Simulation summary

SrAs (P6₃/mmc) / HSE06 / theoretical E_gap 0.60 eV
rutile SnO₂, biaxially strained by -1.5% in the (001) plane / PBEsol / theoretical E_gap 1.01 eV; vs observed: unstrained SnO2 (P42/mnm): band gap 3.6 eV (bulk)
Dy(OH)2Cl (P21/m) / HSE06 (remark: 4f levels left out) / theoretical E_gap 6.17 eV
hcp Zr, ε_[11-20] = -1.2%, uniaxial / PBEsol / theoretical E_gap 0.00 eV; vs observed: unstrained Zr (P63/mmc): band gap 0 eV (a metal, no gap)
In₂SeS, two-dimensional crystal, untwisted bilayer, Se facing a hollow of the other layer / PBE+D3(BJ) / theoretical E_gap 1.20 eV
Ba₂MgWN₄ (I-4) / HSE06 / theoretical E_gap 3.16 eV
NaLi₂AlF₆ (Pc) / HSE06 / theoretical E_gap 10.50 eV
Ca₄AsI₅ (I4/mmm) / HSE06@PBE / theoretical E_gap 2.89 eV
LuScCo₂Ni₂ (Imm2) / r2SCAN / theoretical E_gap 0.00 eV
SrCa₂NBi (P4/mmm) / PBE0 / theoretical E_gap 1.44 eV
Li₂PdO₂ (P-4m2) / HSE06 / theoretical E_gap 1.75 eV
SiO₂ (I-42d) / HSE06 / theoretical E_gap 7.71 eV; vs observed: SiO2 (phase not stated): band gap 9.0 eV (300 K)